Simulation summary

rhombohedral RbLuO$_{2}$(10$\bar{1}$4) covered by SiO$_{2}$(100) [P4$_{1}$2$_{1}$2] by r2SCAN+rVV10 → shortest distance across 1.60 Å
Ba$_{3}$SrTaNbO$_{9}$ (space group P3m1, trigonal) by AM05 → energy of formation -3.1 eV per atom
SrCaMnRuO6 (space group P21) by r2SCAN+U → site moments (Mn) 3.21 μB, site moments (Ru) -1.39 μB
Sr2Cu2ZnO2S2 (space group I4/mmm) by r2SCAN meta-GGA → electron Frohlich coupling 1.08, electron polaron binding 40 meV, electron polaron mass 0.28 m_e, mean longitudinal polar phonon 37 meV
Lu$_{2}$ZrO$_{5}$ (space group Cmcm, orthorhombic) by r2SCAN meta-GGA → mean on site force constant (Lu) 283 N/m, mean on site force constant (Zr) 362 N/m, mean on site force constant (O) 197 N/m
chalcopyrite In$_{0.5}$Ga$_{0.5}$P, substitutional C impurity at the P site, growth conditions most conducive to defect formation by r2SCAN with HSE06 band edges → formation energy with Fermi level in mid gap 1.93 eV
GdHg (space group Pm$\bar{3}$m, cubic) by r2SCAN meta-GGA → mean Bader charge (Gd) 1.35 e, mean Bader charge (Hg) -1.35 e
BaSrAs2 (space group P-62m), electrons by r2SCAN + spin-orbit coupling (remark: The undoped crystal's own electrons and holes change the coefficient by 10 μV/K or more up to 10¹⁸ per cm³ at 600 K and up to 10¹⁹ at 900 K, and the second set's often at heavier doping and lower temperature too. Those values hang on the gap, and on giving electrons and holes the same relaxation time. r2SCAN usually makes a gap too narrow. HSE06 gives these bands a gap of 0.82 eV) → Seebeck coefficient at 300 K (doping 1e+18 per cm³) -440 μV/K, Seebeck coefficient at 300 K (doping 1e+19 per cm³) -255 μV/K, Seebeck coefficient at 300 K (doping 1e+20 per cm³) -138 μV/K, Seebeck coefficient at 300 K (doping 1e+21 per cm³) -43 μV/K
Ag3Zn (space group C2/m) by r2SCAN meta-GGA → interband ε2 (3 eV) 4.3, interband ε2 (5 eV) 3.5
YTaN$_{2}$O (space group Pmc2$_{1}$, orthorhombic), neutral O-site vacancy, periodic cell with 40 atoms by DD-RSH-CAM → theoretical widest gap near the Fermi level 1.779 eV, theoretical gap between filled and empty levels 1.740 eV [expt.: undoped YTaN2O (alloy, Pnma): band gap 2.1 eV (diffuse reflectance)]
Ag3PuBr7 (space group Cm) by r2SCAN+rVV10 → hole mass (at 23° from c) 2.1 m_e, hole mass (along b) 2.5 m_e, hole mass (at 2° from [10−1]) 8.9 m_e
RbNaTiO3 (space group C2/c), at 300 K by r2SCAN meta-GGA → frequency below which heat is carried in 100 nm grains (50%) 100 cm-1, frequency below which heat is carried in 100 nm grains (90%) 462 cm-1
Cu$_{2}$ZnSnS$_{4}$ (space group I$\bar{4}$2m, tetragonal), substitutional Be impurity at the Zn site, substitution level 1/4 by HSE06 hybrid DFT → theoretical widest gap near the Fermi level 1.199 eV, theoretical gap between filled and empty levels 1.199 eV
Ba$_{2}$SbBr (space group R$\bar{3}$m, rhombohedral) by SevenNet-l3i5 (machine-learned potential) → elastic constant C44 16.49 GPa, Poisson's ratio (Hill average) 0.350, longitudinal speed of sound in a polycrystal 2.929 km/s, transverse speed of sound in a polycrystal 1.408 km/s, elastic Debye temperature 136.4 K
Ge$_{2}$S$_{3}$ (space group Pnma, orthorhombic), for T = 300 K by r2SCAN+rVV10 → median free path (heat carriers) 16 nm, median speed (heat carriers) 2.2 km/s, median lifetime (heat carriers) 6.6 ps
MoCr(110) slab (space group Pm$\bar{3}$m, cubic), film thickness 8.4 Å by HSE06 hybrid DFT → density of states within about 0.2 eV of the Fermi level 0.672 states/eV per atom
Cu$_{7}$Mn$_{11}$O$_{24}$ (space group C2/m, monoclinic) by r2SCAN+U → theoretical whole band gap of the insulating spin 2.04 eV
LuNiSi (space group I4$_{1}$md, tetragonal) by HISS → density of states within about 0.2 eV of the Fermi level 0.420 states/eV per atom
NiSeO$_{3}$ (space group C2/m, monoclinic) by r2SCAN+U+rVV10 → layer spacing in the crystal 5.67 Å, shortest contact between layers 3.20 Å
rhombohedral SrCaIn4O8 (space group #160) by r2SCAN meta-GGA → quadrupole coupling size (Ca) 2.55 MHz, highest NQR line (Ca) 0.547 MHz
Al$_{2}$RhC$_{4}$O$_{4}$Cl$_{7}$ (space group P$\bar{1}$, triclinic) by r2SCAN+rVV10 → electrons per atom (filled shells, O 2p) 4.3, band centre from the valence band top (filled shells, O 2p) -6.67 eV, electrons per atom (filled shells, Cl 3p) 5.5, band centre from the valence band top (filled shells, Cl 3p) -2.18 eV
Na$_{2}$PtH$_{4}$ (space group I4/mmm, tetragonal), n-type conduction by r2SCAN + spin-orbit coupling → highest power factor over relaxation time (300 K) 3.3 ×10¹⁰ W/(m K² s), highest power factor over relaxation time (600 K) 9.2 ×10¹⁰ W/(m K² s), highest power factor over relaxation time (900 K) 21 ×10¹⁰ W/(m K² s)
GeSi6C (space group R3m), at 15 GPa by r2SCAN meta-GGA → density of states within about 0.2 eV of the Fermi level 0.050 states/eV per atom
α-AgF2 (space group Pbca), (100) surface, ending in half a plane of Ag over F, from the bulk band edges by r2SCAN meta-GGA → surface electron affinity 6.6 eV
In$_{4}$P$_{3}$Bi (space group Amm2, orthorhombic) by DFT (PBEsol) (remark: without LO-TO splitting) → top optical phonon 300 cm⁻¹
CaWO4 (space group I41/a), Ca on W's site by r2SCAN with HSE06 band edges (remark: further charges may be stable) → transition level above valence band (0/-1) 2.08 eV, transition level below conduction band (0/-1) 3.60 eV, transition level above valence band (-1/-2) 2.49 eV, transition level below conduction band (-1/-2) 3.19 eV, transition level above valence band (-2/-4) 2.73 eV, transition level below conduction band (-2/-4) 2.95 eV
As$_{2}$S$_{3}$ (space group C2/m, monoclinic), at the lattice parameters of As$_{2}$Se$_{3}$ by rev-vdW-DF2 → theoretical smallest direct gap 0.807 eV [expt.: unstrained As2S3 (phase not stated): smallest direct gap 2.8 eV (single crystal, absorption)]
NH$_{4}$LuCl$_{4}$ (space group C2/c, monoclinic) by r2SCAN+rVV10 → electrons per atom (filled shells, N 2p) 4.2, band centre from the valence band top (filled shells, N 2p) -7.35 eV, electrons per atom (filled shells, H 1s) 0.4, band centre from the valence band top (filled shells, H 1s) -7.35 eV, electrons per atom (filled shells, Lu 5d) 1.3, band centre from the valence band top (filled shells, Lu 5d) -2.00 eV
Na$_{2}$UO$_{4}$ (space group Pbam, orthorhombic) by r2SCAN meta-GGA → hole mass (along b) 2.5 m_e, hole mass (along c) 4.1 m_e, hole mass (along a) 5.0 m_e
ScIr$_{2}$Zn (space group P4/mmm, tetragonal) by r2SCAN meta-GGA → elastic constant (C11) 274 GPa, elastic constant (C12) 142 GPa, elastic constant (C13) 183 GPa, elastic constant (C33) 226 GPa, elastic constant (C44) 94.2 GPa, elastic constant (C66) 121 GPa
MoS2 on SbI3 by HSE06 with r2SCAN's spin-orbit shift → theoretical lower sheet's gap 2.416 eV, theoretical upper sheet's gap 2.074 eV
SrYSi$_{4}$N$_{7}$ (space group P6$_{3}$mc, hexagonal) by GW (G0W0@r2SCAN) → theoretical band gap 4.8 eV